Computed values

At the r²SCAN level, Pd3ScO6 in Cmmm, No. 65 shows a Weiss temperature θW of 77 K.
At the r²SCAN level, LiAcPt2Sn2 in P-3m1, No. 164 shows a real relative permittivity (n² − k²) at 633 nm of -6.1 and an imaginary part of the dielectric constant at a wavelength of 633 nm of 12.
At the r²SCAN level, HgBe4I10 in P1, No. 1 shows a formation enthalpy of -0.59 eV per atom.
At the HSE level, aluminum antimonide (AlSb) in F-43m, No. 216 (-3.6% biaxial strain in the (001) plane, other dimensions held) (remark: without LO-TO splitting) shows a highest-frequency Γ mode without LO–TO splitting of 350 1/cm. When unstrained AlSb (F-43m) is measured, the highest zone-centre phonon is 319 cm⁻¹ (infrared reststrahlen reflectivity).
At the r²SCAN+U level, monoclinic thulium nickelate shows an elastic stiffness constant C11 of 298 GPa, an elastic stiffness constant C12 of 161 GPa, an elastic stiffness constant C13 of 129 GPa, an elastic stiffness constant C22 of 319 GPa, an elastic stiffness constant C23 of 151 GPa and an elastic stiffness constant C33 of 328 GPa.
According to r²SCAN, HfPd2 in Fddd has a calculated Eg of 0.00 eV.
At the HSE level, Nb5CoZn4 in P4/mmm, No. 123 shows an average volume per atom of 15.8 Å3/atom.
According to r²SCAN, the (100) surface of Sr2RuO5 in Pnma (remark: may be polar) has a surface energy of 0.73 J m-2.
According to r²SCAN, ordered ScIn0.2Al0.8 in P4/mmm, No. 123 (remark: metallic, and in good metals electrons carry most of the heat) has a bulk/shear modulus ratio of 1.97, a longitudinal acoustic velocity of 5.96 km/s, a speed of sound (transverse waves) of 3.28 km/s, a Debye sound velocity vD of 3.66 km/s, a θD of 402 K and a κ_min of 0.95 W/mK.
At the r²SCAN + spin-orbit coupling level, conduction electrons in zinc metavanadate (ZnV2O6) in P-1, No. 2 shows a (S²σ/τ)_max at T = 300 K of 11 ×10¹⁰ W/(m K² s), a (S²σ/τ)_max at T = 600 K of 20 ×10¹⁰ W/(m K² s) and a (S²σ/τ)_max at T = 900 K of 21 ×10¹⁰ W/(m K² s).
At the GGA-PBEsol level, TaNb in Cmme shows a frequency of the lowest Γ-point optical mode (negative values denote imaginary frequencies) of 71.71 1/cm.
According to HISS, D024 ZrPd3 in P63/mmc has an average volume per atom of 15.9 Å3/atom. In experiments on it, the volume is 15.74 Å³/atom (diffraction).
According to r²SCAN+rVV10 shifted to the HSE06 gap, CsRbLi4As2 in Pmm2, No. 25 has a na(589 nm) of 2.60, a n (E ∥ b, λ = 589 nm) of 2.85 and a refractive index at 589 nm for light polarized along c of 3.00.
At the r²SCAN level, BaPd2O4 in I41/a, No. 88 shows an O quadrupolar coupling magnitude of 4.26 MHz and a highest-frequency O NQR line of 1.26 MHz.
At the r²SCAN+rVV10 level, the neutral Se vacancy (V_Se) in ordered Cd0.2Zn0.8Se in I-4, No. 82 (Se-rich) shows a defect formation energy of 3.44 eV.
According to DFT-LDA, RuTlF6 in R-3, No. 148 has a maximum site-projected spin moment of 1.948 μB.